DFT results

Formula  Symmetry  System  Method  Remark  Result  measured
Pt2FeW  P4/mmm  -  HSEsol  -  density of states within about 0.2 eV of the Fermi level 0.308 states/eV per atom; spin polarisation near the Fermi level -13.14 %; largest spin moment on one atom 3.466 μB  -
CrMo4  I4/m  -  PBEsol  -  bulk modulus 277 GPa  -
Ge2Sb2Te5(0001) covered by Pd4S(001)  -  -  r2SCAN+rVV10 with HSE06 band edges  this method failed a lab check: a barrier's change between two metals on one substrate  electron barrier 0.0908 eV; hole barrier 0.242 eV  -
TaHf2C2N  P63/mmc  (10-10) facet  r2SCAN  -  work function 3.3 eV  -
As2Te3(001) on top of Cu2S(100)  -  -  r2SCAN+rVV10  -  work of separation 0.474 J/m²; shortest distance across 2.36 Å; interface dipole -0.946 eV  -
Cu4Mg2SiGeS8  Pm  -  r2SCAN  -  lowest optical phonon at the zone centre (negative if imaginary) 60.18 cm⁻¹  -
NiV2O6  P42/mnm  -  HSE06  -  sizes of the largest moments within atomic spheres (Ni) 1.67 μB  -
TiZnTeO6  P-31c  -  r2SCAN  -  highest polar longitudinal frequency 742 cm-1  -
Eu2Ge2Se5  P21/c  -  r2SCAN+rVV10  -  mean Bader charge (Eu) 1.50 e; mean Bader charge (Ge) 0.77 e; mean Bader charge (Se) -0.91 e  -
ordered BaTe0.75S0.25  Pmmm  at 300 kelvin  r2SCAN+rVV10  -  lattice thermal conductivity (a) 1.9 W/(m K); lattice thermal conductivity (b) 2.3 W/(m K); lattice thermal conductivity (c) 1.9 W/(m K)  -
Rh6SrSi3As  P-6m2  -  r2SCAN  -  resistivity times mean free path along worst axis 20.3 ×10⁻¹⁶ Ω m²  -
Zn2NiSr2P3  P63/mmc  -  r2SCAN  -  magnetisation 0.016 T; spin polarisation at Fermi level -54 %  -
Tc2TiO6  Pbcn  spin-unpolarized  r2SCAN+U  -  density 6.08 g/cm³; states at Fermi level 0.374 per eV per atom  -
Sc2NdNa3Te6  C2/m  Zr substitutional on Nd (Zr(Nd))  r2SCAN+rVV10 with HSE06 band edges  -  emission width at 300 K (hole capture at charge 0) 0.25 eV  -
Co2GeS4  Fd-3m  at 600 K  r2SCAN  metallic, and in good metals electrons carry most of the heat; the lattice part leaves out scattering by electrons, so may be too high  lattice thermal conductivity 2.5 W/(m K); isotopically pure lattice thermal conductivity 2.5 W/(m K); lattice thermal conductivity in 100 nm grains 2.2 W/(m K); lattice thermal diffusivity 1.0 mm²/s; isochoric heat capacity 2.46 MJ/(m³ K); heat capacity weighted anharmonic linewidth percent of frequency 4.0  -
HfBa2O4  I4/mmm  biaxially strained by +0.5% in the (110) plane  MACE-MPA-0 (machine-learned potential)  -  energy relative to the unstrained cell 0.578 meV/atom; mean in-plane stress, positive in tension 1.070 GPa  -
AlB2-type YSi2(10-10) on top of K2Te(110)  -  -  r2SCAN+rVV10  -  shortest distance across 2.82 Å; interface dipole 1.61 eV  -
ThNBr  P4/nmm  Mn on Th's site  r2SCAN+rVV10 with HSE06 band edges  further charges may be stable  zero phonon line (hole capture at charge -2) 2.84 eV; relaxation energy (hole capture at charge -2) 0.80 eV; mean phonon energy (hole capture at charge -2) 60 meV; lower bound on the Huang Rhys factor (hole capture at charge -2) 13.3; emission peak if radiative (hole capture at charge -2) 2.04 eV  -
Ti3Sc4O12  P1  electrons  r2SCAN + SOC  -  Seebeck coefficient at 900 K (doping 1e+18 per cm³) -809 μV/K; Seebeck coefficient at 900 K (doping 1e+19 per cm³) -611 μV/K; Seebeck coefficient at 900 K (doping 1e+20 per cm³) -412 μV/K; Seebeck coefficient at 900 K (doping 1e+21 per cm³) -217 μV/K  -
Ni8GeSi7  P-1  -  r2SCAN  -  rms displacement along one axis at 0 K (Ni) 0.040 Å; rms displacement along one axis at 0 K (Ge) 0.038 Å; rms displacement along one axis at 0 K (Si) 0.047 Å  -
In2ZnSc  Ama2  -  r2SCAN  -  states at the Fermi level 0.31 per eV per atom  -
rock-salt titanium carbide  -  -  SCAN  -  volume 10 Å³ per atom  volume 10.13 Å³/atom (diffraction)
UCdPb2O6  P21/c  electrons  r2SCAN + SOC  The undoped crystal's own electrons and holes change the coefficient by 10 μV/K or more up to 10¹⁸ per cm³ at 900 K, and the second set's often at heavier doping and lower temperature too. Those values hang on the gap, and on giving electrons and holes the same relaxation time. r2SCAN usually makes a gap too narrow. HSE06 gives these bands a gap of 2.98 eV; The electrons are so heavy that they may hop rather than move in bands, which the calculation assumes  highest power factor over relaxation time (300 K) 3.7 ×10¹⁰ W/(m K² s); highest power factor over relaxation time (600 K) 2.9 ×10¹⁰ W/(m K² s); highest power factor over relaxation time (900 K) 2.2 ×10¹⁰ W/(m K² s)  -
Al2Ni5Fe  Cmmm  (001) facet  r2SCAN  -  surface energy 2.4 J/m²  -
sulfur dioxide  Imm2  -  HSE06+D3  -  calculated band gap 4.4 eV  -
MnMoZr2Ge2  P-4m2  (001) facet  r2SCAN  -  surface energy 1.7 J/m²  -
titanium trisulfide  P21/m  -  r2SCAN+D4  -  magnetic moment 0.0 μB per atom  -
BaSi2O2N2  Pbcn  N vacancy (V(N))  r2SCAN with HSE06 band edges  -  unpaired electrons (charge +3) 0.00; unpaired electrons (charge +2) 1; unpaired electrons (charge +1) 0.00; unpaired electrons (charge 0) 1; unpaired electrons (charge -1) 0.00  -
AlScYN3  P3m1  -  PBEsol  -  lowest optical phonon at the zone centre (negative if imaginary) 146.6 cm⁻¹; mean lattice thermal conductivity at 300 K 8.325 W/(m K); lattice thermal conductivity across the c axis at 300 K 8.650 W/(m K); lattice thermal conductivity along the c axis at 300 K 7.675 W/(m K); mean lattice thermal conductivity at 300 K with a single isotope of each element 8.326 W/(m K)  -
V2SiO5  Fddd  neutral V vacancy, V-rich  r2SCAN+U  -  change of net moment 1 μB  -
ThB4O8  C2/c  -  r2SCAN  -  elastic constant (C44) 129 GPa; elastic constant (C55) 167 GPa; elastic constant (C66) 99.1 GPa; elastic constant (C15) 4.0 GPa; elastic constant (C25) 11.3 GPa; elastic constant (C35) 25.9 GPa  -
ordered AlP0.5Sb0.5  Pmc21  external pressure of 2 GPa  PBEsol  -  lowest optical phonon at the zone centre (negative if imaginary) 46.69 cm⁻¹; mean lattice thermal conductivity at 300 K 22.54 W/(m K); mean lattice thermal conductivity at 300 K with a single isotope of each element 22.82 W/(m K)  -